Calculations on triclinic Zn₄Sn₃GeN₈ (space group P1) with PET-MAD-S 1.6 (machine-learned potential) yield a volume of 12.9 Å³ per atom.

Calculations on trigonal Ag₂PtMoTe₆ (space group P3) with r2SCAN+rVV10 yield a volume of 25.8 Å³ per atom.

Calculations on Ge2SeS3 (space group Cm) with r2SCAN+rVV10 yield a volume of 26.7 Å³ per atom.

With DFT-r2SCAN, we obtain for Heusler Ni2MnSn (space group Fm-3m) a volume of 13.6 Å³ per atom. In the lab, it shows a volume of 13.85 Å³/atom (diffraction).

Calculations on Fr4KF5 (space group I4/m) with DFT-r2SCAN yield a volume of 27.2 Å³ per atom.

With DFT-PBEsol, we obtain for LaCo (space group P63/mmc) (-0.5% biaxial strain in the (0001) plane) a volume of 21.4 Å³ per atom.

With DFT-r2SCAN, we obtain for tetragonal Rb₂KCdH₅ (space group I4/mcm) a volume of 20.7 Å³ per atom.

Calculations on rhombohedral MgPbF₆ (space group R3̄) with DFT-r2SCAN yield a volume of 13.7 Å³ per atom. In the lab, it shows a volume of 13.88 Å³/atom (diffraction).

Calculations on orthorhombic Mo₂Co₅Ru (space group Amm2) with SevenNet-l3i5 (machine-learned potential) yield a volume of 12.2 Å³ per atom.

Calculations on tetragonal URh₂Sn₂ (space group I4/mmm) with DFT-PBEsol (remark: not the ground state) yield a volume of 20.3 Å³ per atom.

Calculations on triclinic C₃₂H₄₀Cl₄N₂Pd (space group P1̄) with r2SCAN+rVV10 yield a volume of 9.5 Å³ per atom.

Calculations on triclinic C₃₆H₂₆Cl₂N₂O₈ (space group P1̄) with r2SCAN+rVV10 yield a volume of 9.8 Å³ per atom.

Calculations on Ca3Mg2As2S2 (space group C2/m) with DFT-r2SCAN yield a volume of 23.8 Å³ per atom.

Calculations on orthorhombic ZrGeTe₃Se (space group Cmc2₁) with r2SCAN+rVV10 yield a volume of 28.1 Å³ per atom.

With DFT-PBEsol, we obtain for orthorhombic Mg₂Ge₃ (space group Pnnm) a volume of 20.5 Å³ per atom.

With r2SCAN+rVV10, we obtain for tetragonal NiCu₄P₂ (space group P4/mmm) a volume of 12.2 Å³ per atom.

With DFT-PBEsol, we obtain for trigonal InAl₂P₂Sb (space group P3m1) (biaxially strained by +3.6% in the (0001) plane) a volume of 25.8 Å³ per atom.

With MACE-MPA-0+D3(BJ) (machine-learned potential), we obtain for orthorhombic C₄H₁₆Cl₆N₂Pt (space group Immm) (under uniaxial strain of -2.4% in the [100] direction) a volume of 13.4 Å³ per atom.

With DFT-r2SCAN, we obtain for tetragonal K₂CaH₄ (space group I4/mmm) a volume of 19.6 Å³ per atom.

Calculations on monoclinic ZnSeF (space group C2) (biaxially strained by +1.6% in the (001) plane) with DFT-HSE06 yield a volume of 23.4 Å³ per atom.

With DFT (LDA), we obtain for orthorhombic Co₃Ga (space group Cmcm) (FM) a volume of 10.6 Å³ per atom.

Calculations on triclinic LiScP₈ (space group P1̄) with DFT-r2SCAN yield a volume of 19.7 Å³ per atom.

With DFT-r2SCAN, we obtain for cubic Na₃AlP₃O₉N (space group P2₁3) a volume of 11.8 Å³ per atom. When it is measured, the volume is 11.73 Å³/atom (293 K, diffraction).

Calculations on V2Co3Zn (space group P4/mmm) with DFT-r2SCAN yield a volume of 11.8 Å³ per atom.